DFT results

HISS gives Ag2CdSiSeTe3 (Cm) (-2.4% (100) biaxial strain) (remark: without LO-TO splitting) a highest phonon wavenumber at q = 0 (without LO–TO splitting) of 414 cm⁻¹. PET-MAD-S 1.6 (machine-learned potential) predicts that GaIn4N5 (I-4m2) (remark: without LO-TO splitting) has a highest phonon wavenumber at q = 0 (without LO–TO splitting) of 622 cm⁻¹. GFN1-xTB (tight binding) predicts that InAl5P6 (R3) (lattice parameters set to InGa5P6 values) (remark: without LO-TO splitting) has a highest phonon wavenumber at q = 0 (without LO–TO splitting) of 367 cm⁻¹. r2SCAN gives In2GaAlP4 (Pm) (remark: without LO-TO splitting) a highest phonon wavenumber at q = 0 (without LO–TO splitting) of 422 cm⁻¹. r2SCAN+U predicts that Ruddlesden-Popper K3Ni2F7 (remark: without LO-TO splitting) has a highest phonon wavenumber at q = 0 (without LO–TO splitting) of 459 cm⁻¹. r2SCAN+rVV10 gives C12H22CaO14 (C2) (remark: without LO-TO splitting) a highest phonon wavenumber at q = 0 (without LO–TO splitting) of 3482 cm⁻¹. r2SCAN+rVV10 gives NbS4 (C2/c) (remark: without LO-TO splitting) a highest phonon wavenumber at q = 0 (without LO–TO splitting) of 536 cm⁻¹. PBEsol predicts that TaSn (P213) (remark: without LO-TO splitting) has a highest phonon wavenumber at q = 0 (without LO–TO splitting) of 231 cm⁻¹. Stillinger-Weber (force field) predicts that Hg7Se2Te5 (R3m) (remark: without LO-TO splitting) has a highest phonon wavenumber at q = 0 (without LO–TO splitting) of 203 cm⁻¹. r2SCAN predicts that SrAg2SnF8 (P2/m) (remark: without LO-TO splitting) has a highest phonon wavenumber at q = 0 (without LO–TO splitting) of 550 cm⁻¹. PBEsol predicts that ZrRuIrSi2 (I-4m2) (remark: without LO-TO splitting) has a highest phonon wavenumber at q = 0 (without LO–TO splitting) of 536 cm⁻¹. PET-OMat-S (machine-learned potential) gives BiAsO4 (Pbcn) (remark: without LO-TO splitting) a highest phonon wavenumber at q = 0 (without LO–TO splitting) of 778 cm⁻¹. r2SCAN gives Li2PbF6 (P-31m) (remark: without LO-TO splitting) a highest phonon wavenumber at q = 0 (without LO–TO splitting) of 516 cm⁻¹. r2SCAN+U+rVV10 predicts that NiAl2Cl8 (C2/c) (remark: without LO-TO splitting) has a highest phonon wavenumber at q = 0 (without LO–TO splitting) of 549 cm⁻¹. r2SCAN predicts that RuSeS (Pmn21) (remark: without LO-TO splitting) has a highest phonon wavenumber at q = 0 (without LO–TO splitting) of 396 cm⁻¹. MACE-MPA-0 (machine-learned potential) gives Rh3Cu2 (R-3m) (remark: without LO-TO splitting) a highest phonon wavenumber at q = 0 (without LO–TO splitting) of 228 cm⁻¹. optB86b-vdW predicts that LiTaIrAl (F-43m) (remark: without LO-TO splitting) has a highest phonon wavenumber at q = 0 (without LO–TO splitting) of 455 cm⁻¹. PBEsol predicts that ZnSiO3 ilmenite (at a pressure of 2.5 GPa) (remark: without LO-TO splitting) has a highest phonon wavenumber at q = 0 (without LO–TO splitting) of 777 cm⁻¹. PET-OMat-S+D3(BJ) (machine-learned potential) predicts that CaSiN2 (I-42d) (remark: without LO-TO splitting) has a highest phonon wavenumber at q = 0 (without LO–TO splitting) of 905 cm⁻¹. r2SCAN predicts that SrCoF6 (R-3m) (remark: without LO-TO splitting) has a highest phonon wavenumber at q = 0 (without LO–TO splitting) of 584 cm⁻¹. r2SCAN gives Li2GeSe2Te (Imm2) (-1.5% (001) biaxial strain) (remark: without LO-TO splitting) a highest phonon wavenumber at q = 0 (without LO–TO splitting) of 371 cm⁻¹. PBEsol gives Ta2WTiC4 (Cmmm) (remark: without LO-TO splitting) a highest phonon wavenumber at q = 0 (without LO–TO splitting) of 747 cm⁻¹. SevenNet-0 (machine-learned potential) predicts that CoNi2 (I4/mmm) (-0.5% (001) biaxial strain) (remark: without LO-TO splitting) has a highest phonon wavenumber at q = 0 (without LO–TO splitting) of 271 cm⁻¹. r2SCAN gives Ti3Si4C7 (R3m) (-2% (10-10) biaxial strain) (remark: without LO-TO splitting) a highest phonon wavenumber at q = 0 (without LO–TO splitting) of 904 cm⁻¹. r2SCAN gives ZnCrF6 (R-3) (remark: without LO-TO splitting) a highest phonon wavenumber at q = 0 (without LO–TO splitting) of 644 cm⁻¹. PBEsol gives MnNiCu2 (I-4m2) (remark: without LO-TO splitting) a highest phonon wavenumber at q = 0 (without LO–TO splitting) of 272 cm⁻¹. HISS gives Zn2ZrO4 (Imma) (remark: without LO-TO splitting) a highest phonon wavenumber at q = 0 (without LO–TO splitting) of 701 cm⁻¹. PBEsol gives CsRbTl2Hg2S4 (P2) (-0.5% biaxial strain in the (001) plane) (remark: without LO-TO splitting) a highest phonon wavenumber at q = 0 (without LO–TO splitting) of 353 cm⁻¹. r2SCAN+U predicts that SrMnO3 (C2221) (remark: has imaginary modes; without LO-TO splitting) has a highest phonon wavenumber at q = 0 (without LO–TO splitting) of 816 cm⁻¹. In experiments on SrMnO3 (Pm-3m), the highest zone-centre phonon is 508 cm⁻¹ (polycrystal, 95.8% dense, 80 K, Raman). PBEsol gives Ba2Cu3S5 (Cmmm) (remark: without LO-TO splitting) a highest phonon wavenumber at q = 0 (without LO–TO splitting) of 358 cm⁻¹. r2SCAN gives HfTiAu2 (P4mm) (at 2.5 GPa) (remark: without LO-TO splitting) a highest phonon wavenumber at q = 0 (without LO–TO splitting) of 260 cm⁻¹. r2SCAN predicts that La2AgCuO2Te2 (P-4m2) (remark: without LO-TO splitting) has a highest phonon wavenumber at q = 0 (without LO–TO splitting) of 407 cm⁻¹.